C1 Cd1 N2 in No. 166, under +1.2% shear between [11-20] and [1-100]
functional: PET-OMAD-S (machine-learned potential)
lowest optical phonon frequency at Γ (imaginary shown as negative): 189.8 cm-1

In4 P1 Sb3 in No. 23
functional: DFT-PBEsol
volumetric mass density: 7.076 g cm⁻³
mean NN distance: 2.808 angstrom
lattice parameter a: 3.169 angstrom
lattice constant b: 7.995 angstrom
c-axis lattice parameter: 15.85 angstrom
avg. NN distance at the P site (6 neighbors): 2.864 angstrom

amorphous (SnO2)0.726(In2O3)0.127(Ga2O3)0.089(Al2O3)0.057
functional: r²SCAN+rVV10
remark: a learned potential made the glass
specific mass: 6.30 g cm⁻³

Ga1 O1 in No. 71, at T = 300 K
functional: DFT-r2SCAN
frequency at 50% cumulative lattice thermal conductivity: 57 cm-1
frequency at 90% cumulative lattice thermal conductivity: 217 cm-1

CH4N2Se in No. 26, under +5.4% shear between [100] and [001]
functional: DFT-r2SCAN
theoretical band gap: 3.29 eV

Pd7 Se4 in No. 18
functional: DFT-r2SCAN
bulk modulus B0: 120 GPa

Fr2RbVF6 in R-3m
functional: r²SCAN+U
V atomic magnetic moment μ(V): 1.55 μB

Be1 Mg2 Se1 Te2 in No. 44
functional: DFT-HSE06
conduction-band effective mass: 0.40 mₑ

C5H15B10IO2 in No. 2
functional: r²SCAN+rVV10
2p-projected electron count per O site in the occupied bands: 4.4
occupied O 2p band center relative to the valence band maximum: -3.99 eV
5p-projected electron count per I site in the occupied bands: 5.1
occupied I 5p band center relative to the valence band maximum: -0.61 eV

O6 Ti1 V2 in No. 12
functional: DFT-HSE06
theoretical minimum direct band gap: 2.26 eV

O1 Se3 Te1 in No. 1, nitrogen replacing oxygen, at (0.33, 0.8, 0.02), Wyckoff 1a
functional: r²SCAN+rVV10 with HSE06 band edges
remark: further charges may be stable
full width at half maximum of the emission band at 300 K for electron capture at charge 0: 0.39 eV

Al1 Mg6 Zn1 in No. 38
functional: DFT-PBEsol
EPC constant λ: 0.444
electron MFP at 300 K: 10.99 nm

CuAsO4 in I-4, neutral H interstitial, 24-atom cell
functional: SCAN+rVV10
net μ_spin per cell: 1 μB
largest on-site spin moment: 0.705 μB

Al4 Fe1 Ni3 in No. 123, -2.4% biaxial strain parallel to (100)
functional: DFT-HSE06
lowest optical phonon frequency at Γ (imaginary shown as negative): 127.5 cm-1

cyclohexasulfur (S), external pressure of 1 GPa
functional: HSE06+D3
lattice parameter a: 10.65 angstrom
c-axis lattice parameter: 4.250 angstrom
volumetric mass density: 2.294 g cm⁻³
mean NN distance: 2.042 angstrom
minimum first-shell coordination distance d_min of S: 2.042 angstrom
distance from S to its farthest first-shell neighbor: 2.042 angstrom
measured: S (R-3) at ambient pressure: a = 10.818, c = 4.28 Å; S (epsilon rhombohedral (S6 rings), R-3) at ambient pressure: density = 2.14 g/cm³

Hg1 O6 Sc2 Si1 in No. 2
functional: r²SCAN+rVV10
average volume per atom: 11.7 Å3/atom

Cl4 Ga1 Na1 in No. 19
functional: r²SCAN+rVV10 and r²SCAN
remark: signs depend on the cell's orientation
piezoelectric charge constant (d14): -1.0 pC/N
piezoelectric charge constant (d25): 3.7 pC/N
piezoelectric charge constant (d36): 15.1 pC/N

Cu4 Pd5 Rb6 S12 in No. 12
functional: DFT-HSE06
theoretical minimum direct band gap: 1.46 eV

Li1 O6 Ti3 in No. 8
functional: DFT-PBEsol
total magnetic moment per atom: 0.09 Bohr magnetons per atom

YSe(100)/Th2N2Te(102)
functional: r²SCAN+rVV10
shortest film–substrate distance: 2.33 angstrom
interface dipole Δ: 0.678 eV

Ba2 Ge1 Si1 in No. 38
functional: DFT-PBEsol
remark: without LO-TO splitting
highest Γ-point phonon frequency: 272 cm-1

Ir2 Sm5 Tl1 in No. 140
functional: DFT-r2SCAN
volumetric mass density: 10.32 g cm⁻³
energy relative to the most stable decomposition products: -1 meV per atom
density of states at the Fermi energy: 1.03 per eV per atom

kröhnkite-type Na2Cd(SO4)2·2H2O
functional: r²SCAN+rVV10
E_form: -1.59 eV per atom

Ag1 Au4 Sr2 Zn3 in No. 115
functional: DFT-r2SCAN
E_form: -0.51 eV per atom